Calculated properties

Crystal  Space group  Case  observed  Method  Remark  Result
hexagonal YRh6Ge4  P-6m2, #187  -  -  r2SCAN  -  enthalpy of formation -0.8 eV atom⁻¹
ScAlN2  P3m1  +0.8% biaxial strain in the (0001) plane  -  PBEsol  -  lowest q = 0 optical phonon frequency ν_opt (minus sign if imaginary) 217.4 cm-1
Mo3Re  Fm-3m  -  Mo0.75Re0.25 (alloy, Im-3m): electron–phonon coupling constant 0.742 (by McMillan's formula, McMillan formula)  linear response in r2SCAN  -  r2SCAN electron-phonon coupling strength 1.01
B2 AuZn  Pm-3m  +1.6% biaxial strain in the (001) plane, other dimensions held  -  LDA  -  DOS within ~0.2 eV of EF 0.235 states/eV per atom; mean Fermi speed 14.88 10⁵ m/s
cubic PbCl2  Fm-3m, #225  -  PbCl2 (orthorhombic, Pnma): band gap 4.88 eV (298 K)  PBEsol  -  calculated energy band gap 3.2 eV
trigonal Li5(CN2)N  P3m1, #156  -  -  r2SCAN  -  density ρ 1.70 g/cm^3; energy above the lowest-energy combination of other phases 42 meV/atom; energy of cohesion 3.90 eV atom⁻¹
Zn2H3(BF4)  Pmn21  -  -  HSE06+D3  -  net magnetic moment μ 0.0 μB per atom
rhombohedral Sn2AsSe  R-3m, #166  -  -  PBEsol with the coupling to phonons  -  linear specific heat coefficient 13.96 mJ/(mol K²)
orthorhombic SmAsTe  Pnma, #62  -  -  the Hubbard-I limit (on PBEsol, with multiplets scaled to measurement)  -  energy of the unoccupied 4f level above the Fermi level 1.68 eV; lanthanide valence in the Hubbard-I approximation 3
tetragonal BaCuSF  P4/nmm, #129  -  -  LDA  -  static dielectric constant ε0 13
cubic Li3Sb  Fm-3m, #225  -2.25% uniaxial strain parallel to [111]  -  PBEsol+D3(BJ)  -  elastic strain energy 3.216 meV/atom; σ_uniaxial (tensile > 0) -2.927 GPa
CsTaTe3  P63/mmc  -  -  r2SCAN+rVV10, from the Fermi surface  -  ⟨ħω_p⟩ 1.06 eV
L12 LiAu3  -  -  volume 15.68 Å³/atom (diffraction)  PBEsol  -  average volume per atom 16 Å³/atom
rhombohedral La2Al3I15  R32, #155  -  -  HSE06  -  calculated lowest direct bandgap 3.73 eV
trigonal LiV2ReO9  P-3m1, #164  -  -  r2SCAN  -  enthalpy of formation -2.2 eV atom⁻¹
CaSnN2  P63/mmc  -  -  r2SCAN, averaged at 300 K  -  direction-averaged hole mass 0.81 m_0
tetragonal TlCuF3  I4/mcm, #140  -  -  HSE06  -  calculated lowest direct bandgap 3.75 eV
2H-SiC  -  pressurized to 20 GPa  -  PBEsol  -  ΔV/V0 -7.442 %
hexagonal Nb2CSi  P-6m2, #187  -  -  PBEsol  -  lowest q = 0 optical phonon frequency ν_opt (minus sign if imaginary) 160.1 cm-1; 300 K lattice-scattering resistivity in the basal plane 39.61 μΩ-cm; 300 K lattice-scattering resistivity along c 79.33 μΩ-cm; total EPC strength λ 0.437; electron mean free path at 300 K 4.274 nm
TiSi2C3  P3m1  +1.5% biaxial strain in the (0001) plane  -  HSE06  -  calculated energy band gap 2.2 eV
trigonal Zn6P3I2Br  P31m, #157  -  -  PBEsol  doubtful  hole effective mass mh* harmonically averaged over directions 0.241 m_0
Mo  Im-3m  at 2.5 GPa  Mo (bcc, Im-3m) at ambient pressure: bulk modulus 273 GPa (powder, 300 K, synchrotron XRD in diamond anvil cell)  PET-OMAD-S (machine-learned potential)  -  incompressibility 268 GPa
Nd2Ti2O7  I4/mmm  -  Nd2Ti2O7 (P21): volume 12.25 Å³/atom (diffraction)  r2SCAN  -  average volume per atom 13 Å³/atom
orthorhombic NaCaCu2O4  Amm2, #38  -  -  r2SCAN+rVV10, from the optical spectrum  -  free-carrier plasma energy 3.12 eV